DFT results

CaZn2P2 (P-3m1) by DFT-PBEsol → lowest optical-branch frequency at the BZ center (negative for an imaginary mode) 88.66 cm⁻¹, κ<sub>l</sub>,avg (300 K) 6.936 W/m-K, κ<sub>L</sub> perpendicular to c at 300 K 7.800 W/m-K, κ<sub>L</sub>,c(300 K) 5.210 W/m-K, lattice thermal conductivity (κ<sub>xx</sub> + κ<sub>yy</sub> + κ<sub>zz</sub>)/3 at 300 K with one isotope per element 7.165 W/m-K; vs measured: thermal conductivity 3.3 W/(m K) (295 K, experimental lattice thermal conductivity)
Ni-Pt-Au compound NiPt<sub>2</sub>Au<sub>9</sub> (C2/m, #12), ε<sub>biax</sub> = +3% in the (001) plane, all other strains zero by EAM (force field) → lowest optical-branch frequency at the BZ center (negative for an imaginary mode) 28.98 cm⁻¹